First-principles data

[PBEsol] Ba4PbO5 in I4, +2% biaxial strain in the (001) plane: lowest optical phonon at the zone centre (negative if imaginary) = -85.82 cm⁻¹, mean electronic relative permittivity = 4.979, long-wavelength refractive index (mean over directions) = 2.232, birefringence (extraordinary less ordinary index) = -0.029
[r²SCAN] SnZnLi2S4 in Pc: theoretical least direct gap with spin-orbit coupling = 2.72 eV; vs expt.: band gap = 2.87 eV (powder, diffuse reflectance)
[PBEsol+D3] InGa3Al2Sb6 in C2, neutral Al-on-Ga antisite (site 2 of 3), 36-atom cell, from the pure elements (remark: doubtful: it includes the strain energy of another functional's geometry): defect formation energy = 0.0 eV
[r²SCAN] NiAsF in P21: elastic constant (C46) = -3.9 GPa
[LDA] Ga2TeSe, neutral point defect V(Se) in a sheet, 32-atom supercell: electron affinity = 4.8 eV
[r2SCAN+rVV10] BiAg in P63/mmc: absorption of a small sphere in water (400 to 700 nm) = 19 μm²/μm³, absorption of a small sphere in water (700 to 1350 nm) = 2.3 μm²/μm³
[r2SCAN, with independent particles] Sn2Sc in I41/amd: film's extinction coefficient k at 365 nm = 3.16, film's refractive index n at 365 nm = 2.34
[HSE12s] BeLiP in R-3m: theoretical band gap = 1.6 eV
[r²SCAN] WMoY2As6 in Pm: volume = 30 Å³/atom
[r2SCAN+SOC] TlAg3ZrTe4 in P-43m: r2SCAN gap with the coupling = 1.60 eV
[r²SCAN] CuPd4Ti5 in Pmmm (remark: metallic, and in good metals electrons carry most of the heat): bulk over shear modulus = 2.63, longitudinal sound speed = 5.45 km/s, transverse sound speed = 2.74 km/s, mean sound speed = 3.07 km/s, Debye temperature = 369 K, minimum lattice thermal conductivity = 0.99 W/(m K)
[r²SCAN] Hg3Zn5Se4Te4 in Cm: energy of mixing from Zn2SeTe and Hg2SeTe in the P3m1 structure = 17.45 meV/atom
[r2SCANh] SnCu2MgTe4 in I-42m: theoretical smallest direct gap = 0.943 eV
[r²SCAN] GaZn6CuBa2 in R-3m: states at the Fermi level = 0.46 per eV per atom
[PET-OMat-S+D3(BJ) (machine-learned potential)] Li2YLuSeS3 in Pm: energy of formation = -1.9 eV/atom
[HSE06+BSE] Pd2HfO6 in P-31m: energy of the lowest bright exciton = 2.549 eV